Simulation summary

- Cu4Ca5 (space group P21/c): r2SCAN energy above the convex hull 39 meV per atom, crystal binding energy relative to isolated atoms 2.95 eV atom⁻¹, total density of states (TDOS) at E_F 0.50 per eV per atom, band-structure Sommerfeld coefficient γ_band 10.53 mJ/(mol K²), calculated density 3.31 g/cm³
- HgC4N2H4Cl2 (space group C2/m): r2SCAN+rVV10 vib. entropy (50 K) 40 J/(mol K), vib. entropy (100 K) 94 J/(mol K), vib. entropy (200 K) 173 J/(mol K), vib. entropy (298 K) 230 J/(mol K), vib. entropy (600 K) 364 J/(mol K), vib. entropy (1000 K) 490 J/(mol K)
- magnesite (MgCO3) (space group R-3c), at 5 GPa: r2SCAN lowest Γ-point phonon frequency excluding acoustic modes (imaginary reported as negative) 234.9 cm-1, directionally averaged linear coefficient of thermal expansion (CTE) at room temperature 8.137 10⁻⁶/K, mean Gruneisen parameter ⟨γ⟩ (300 K) 1.254, constant-pressure heat capacity at room temperature 73.20 J/(mol K), third-law entropy at 298.15 K 58.90 J/(mol K); vs experiment: MgCO3 (R-3c) at ambient pressure: heat capacity 75.5 J/(mol K) (298.15 K, evaluated table of thermochemical data), standard entropy 65.7 J/(mol K) (298 K); MgCO3 (calcite, R-3c) at ambient pressure: linear thermal expansion coefficient 11 10⁻⁶/K; MgCO3 (magnesite, R-3c) at ambient pressure: Grüneisen parameter 1.4 (macroscopic thermodynamic value)
- Ag2BaSiSeS3 (space group P1): r2SCAN molar heat capacity at constant volume at 50 K 79.2 J/(mol K), molar heat capacity at constant volume at 100 K 126.4 J/(mol K), molar heat capacity at constant volume at 200 K 167.2 J/(mol K), molar heat capacity at constant volume at 298 K 182.4 J/(mol K), molar heat capacity at constant volume at 600 K 194.4 J/(mol K), molar heat capacity at constant volume at 1000 K 197.6 J/(mol K)
- GaMg3Ba2Ge4 (space group P-4m2): r2SCAN energy above the convex hull 57 meV per atom, crystal binding energy relative to isolated atoms 3.24 eV atom⁻¹, total density of states (TDOS) at E_F 0.20 per eV per atom, band-structure Sommerfeld coefficient γ_band 4.7 mJ/(mol K²), calculated density 4.85 g/cm³
- Hf3Sc2N4 (space group P-3m1): r2SCAN molar heat capacity at constant volume at 50 K 27.0 J/(mol K), molar heat capacity at constant volume at 100 K 74.7 J/(mol K), molar heat capacity at constant volume at 200 K 143.1 J/(mol K), molar heat capacity at constant volume at 298 K 178.2 J/(mol K), molar heat capacity at constant volume at 600 K 210.6 J/(mol K), molar heat capacity at constant volume at 1000 K 219.6 J/(mol K)
- Ca2NBr (calcium nitride bromide) (space group R-3m): PET-OMAD-S (machine-learned potential) directionally averaged linear coefficient of thermal expansion (CTE) at room temperature 16.75 10⁻⁶/K, mean Gruneisen parameter ⟨γ⟩ (300 K) 1.527, constant-pressure heat capacity at room temperature 92.16 J/(mol K), third-law entropy at 298.15 K 115.68 J/(mol K)
- Al16Pt7Hf6 (space group Fm-3m): r2SCAN 300 K volume 16.22 Å3/atom, density at room temperature 10.13 g/cm³, B_static 160 GPa, volumetric elastic modulus at 0 K 157 GPa, volumetric elastic modulus at room temperature 154 GPa, isobaric heat capacity at room temperature 667 J/(mol K)
- YIr4In (space group F-43m): r2SCAN energy above the convex hull 71 meV per atom, crystal binding energy relative to isolated atoms 6.27 eV atom⁻¹, total density of states (TDOS) at E_F 0.96 per eV per atom, band-structure Sommerfeld coefficient γ_band 13.62 mJ/(mol K²), calculated density 15.48 g/cm³, formation energy per atom including spin-orbit coupling -0.452 eV atom⁻¹
- Mn3V2O8 (space group Cmce): r2SCAN+U molar heat capacity at constant volume at 50 K 34 J/(mol K), molar heat capacity at constant volume at 100 K 105 J/(mol K), molar heat capacity at constant volume at 200 K 200 J/(mol K), molar heat capacity at constant volume at 298 K 247 J/(mol K), molar heat capacity at constant volume at 600 K 299 J/(mol K), molar heat capacity at constant volume at 1000 K 315 J/(mol K)
- PuAgKTeSe2 (space group P21/m): r2SCAN+rVV10 energy above the convex hull 31 meV per atom, crystal binding energy relative to isolated atoms 3.83 eV atom⁻¹, total density of states (TDOS) at E_F 0.44 per eV per atom, band-structure Sommerfeld coefficient γ_band 6.18 mJ/(mol K²), calculated density 6.38 g/cm³, formation energy per atom including spin-orbit coupling -1.222 eV atom⁻¹
- In8GaBi2 (space group Immm): r2SCAN crystal binding energy relative to isolated atoms 2.39 eV atom⁻¹, total density of states (TDOS) at E_F 0.42 per eV per atom, band-structure Sommerfeld coefficient γ_band 11.0 mJ/(mol K²), calculated density 7.68 g/cm³, formation energy per atom including spin-orbit coupling 0.035 eV atom⁻¹
- AgSiS glass (atomic ratio Ag:Si:S = 8:29:63): r2SCAN+rVV10 (remark: a learned potential made the glass) vibrational entropy at room temperature 3.28 k_B per atom, zero-point energy 51.6 meV per atom
- C6H6LiNO4 (space group P21/c): r2SCAN+rVV10 molar heat capacity at constant volume at 50 K 36 J/(mol K), molar heat capacity at constant volume at 100 K 77 J/(mol K), molar heat capacity at constant volume at 200 K 137 J/(mol K), molar heat capacity at constant volume at 298 K 191 J/(mol K), molar heat capacity at constant volume at 600 K 297 J/(mol K), molar heat capacity at constant volume at 1000 K 362 J/(mol K)
- LaTaO4 (lanthanum tantalate) (space group C2/c): a learned potential, harmonic, at constant volume, on a structure that the potential relaxed and DFT didn't harmonic heat capacity at 298 K by a learned potential 115.2 J/(mol K)
- AgY2Si2 (space group C2/m): r2SCAN energy above the convex hull 40 meV per atom, crystal binding energy relative to isolated atoms 4.79 eV atom⁻¹, total density of states (TDOS) at E_F 0.23 per eV per atom, band-structure Sommerfeld coefficient γ_band 2.70 mJ/(mol K²), calculated density 5.47 g/cm³